Calculations on Zr2FePtBi2 (I-42d) with r2SCAN yield an EFG V_zz (Zr) of 0.55 ×10²¹ V/m², a η of the EFG at Zr of 0.41, an abs(C_Q) for Zr of 2.34 MHz, a highest NQR transition frequency for Zr of 0.682 MHz, an EFG V_zz (Fe) of 0.45 ×10²¹ V/m² and a η of the EFG at Fe of 0.00.
Calculations on c-In2O3 with r2SCAN yield a ∂E_g/∂p of 33.5 meV/GPa, a calculated band gap volume deformation potential of -5.67 eV, a calculated logarithmic volume derivative of the minimum direct bandgap of -5.67 eV and a bulk modulus of 169 GPa. Measurements on it find a bulk modulus of 184 GPa (powder, synchrotron XRD in diamond anvil cell at room temperature).
With r2SCAN, we obtain for the (10-10) surface of Fe3Co2Pt (P-3m1) (7.0 Å film) a work function of 4.08 eV.
Calculations on cubic Pt3Rh (Pm-3m, no. 221) with vdW-DF-C09 yield a V/N of 14.8 A^3/atom.
Calculations on monoclinic AgAl2O3I (Cm, no. 8) with HSE06 (remark: doubtful: it includes the strain energy of another functional's geometry) yield a formation energy from the elements of -1.94 eV per atom.
Calculations on the O_i defect in rhombohedral Sc6WO12 (R-3, no. 148) (under the most favorable growth conditions for the defect) with r2SCAN with HSE06 band edges yield a defect formation energy E^f for a mid-gap Fermi level of 2.03 eV.
With r2SCAN+D4, we obtain for tetragonal BiCdO2Cl (P4mm, no. 99) a bulk elastic modulus of 59 GPa.
Calculations on monoclinic CrP4 (C2/c, no. 15) with rVV10 yield a μ_spin(Cr) of 0.54 Bohr magnetons.
Calculations on the neutral V_Co defect (next to 6 Co, 1 Cu and 7 Ti) in rhombohedral Ti3Co4Cu (R-3m, no. 166) (32-atom simulation cell, with respect to the elemental phases) with mBEEF (remark: doubtful: it includes the strain energy of another functional's geometry) yield a formation energy of 1.27 eV.
Calculations on interstitial H in BiIn2Se4 (P4/nnc) with r2SCAN+rVV10 with HSE06 band edges yield a no-phonon line energy for hole trapping by the defect in charge state 0 of 1.25 eV, a structural relaxation energy after a defect of charge 0 captures a hole of 0.67 eV, an emission peak energy for radiative hole capture in charge state 0 of 0.58 eV and an emission FWHM at 300 K for hole capture in charge state 0 of 0.45 eV.
Calculations on hexagonal Nb4Ag3 (P6/mmm, no. 191) with PBEsol yield a D(E) averaged from about 0.2 eV below to about 0.2 eV above E_F of 0.989 states/eV per atom, a Voigt–Reuss–Hill shear modulus of 64.75 GPa, a Young's modulus (Voigt–Reuss–Hill average) of 172.7 GPa, a second-order elastic constant C11 of 273.7 GPa, a second-order elastic constant C12 of 153.6 GPa and a second-order elastic constant C13 of 99.73 GPa.
With r2SCAN+rVV10, we obtain for amorphous Si39Sb19Te11Se31 (at.%) (remark: a learned potential made the glass; this method failed its lab check; its conductivities tend to be low) a k_AF (T = 600 K) of 0.159 W m⁻¹ K⁻¹.